Calculated properties

At the DFT (r2SCAN) level, hole self-trapping in monoclinic Cu2In2S3Te (C2) (remark: no self-trapped carrier was found) shows an energy gain upon self-trapping of 0.00 eV.
According to r²SCAN+rVV10, triclinic Al3La3LiSe14Y3 (P1) has a mean atomic volume of 24.4 Å³ per atom.
According to phonons at Γ and the response to a field (r²SCAN+rVV10), rhombohedral Bi4Se3Te3 (R3m) (temperature: 600, bands: hse06, carriers: holes, doping: 19) has a low-frequency dielectric constant used as input to AMSET of 62.1 and a polar phonon effective energy ħω_eff of 18 meV.
According to DFT (r2SCAN), tetragonal Au4Pd4Sm (I4/mmm) has a r2SCAN resistivity of a square wire of width 8 nm at 300 K of 20.1 micro-ohm cm.
According to hybrid DFT (HSE06), defect chalcopyrite Ga2MnSe4 (udud magnetic order) has a calculated band gap Eg of 2.62 eV. As measured, Ga2MnSe4 (defective chalcopyrite, I-4) has a band gap of 2.67 eV (single crystal, 0 K, temperature-dependent optical absorption).
According to r²SCAN with HSE06 band edges, a Vac_Cl center in monoclinic ClHg2P3 (C2/c) has a (+/-) charge transition level above the VBM of 1.14 eV and a (+/-) charge transition level below the CBM of 0.60 eV.
At the DFT (r2SCAN) level, orthorhombic CdLi2Se4Si (Pna21) shows an E_f of -0.97 eV per atom.
According to DFT (r2SCAN), tetragonal Al2Ru (I4/mmm) has a crystallographic density Dx of 6.27 g/cm^3, an energy above the convex hull of competing phases of 20 meV per atom, a cohesion energy of 5.25 eV per atom and a D(EF) of 0.03 per eV per atom. When Al2Ru (Fddd) is measured, the density is 6.206 g/cm³ (X-ray).
At the r²SCAN+U level, tetragonal As2HfMnO8 (I-4m2) shows an electric field gradient Vzz at Mn of 2.96 ×10²¹ V/m², a η of the EFG at Mn of 0.00, a Mn quadrupolar coupling magnitude of 23.6 MHz, a highest nuclear quadrupole resonance frequency of manganese of 7.09 MHz, an electric field gradient Vzz at Hf of 1.18 ×10²¹ V/m² and a η of the EFG at Hf of 0.01.
According to DFT (r2SCAN), Li2ZnGeO4 (Pc) (at 300 K) has a lattice contribution to the thermal conductivity parallel to a of 15 W m⁻¹ K⁻¹, a lattice thermal conductivity along the b axis of 13 W m⁻¹ K⁻¹ and a lattice thermal conductivity along the c axis of 13 W m⁻¹ K⁻¹.
According to r²SCAN+U shifted to the HSE06 gap, Ag2FeAlO4 (P-3m1) has a zero-frequency electronic refractive index of 2.35, a clamped-ion dielectric permittivity ε(∞) of 5.54, a real refractive index (589 nm) of 2.51, a birefringence in the long-wavelength limit of 0.086, a refractive-index anisotropy at 589 nm of 0.128 and a direct absorption onset at α = 1 μm⁻¹ of 2.82 eV.
At the DFT (r2SCAN) level, rhombohedral B2Ca3Pd7 (R-3m) shows a DOS at EF of 0.19 per eV per atom.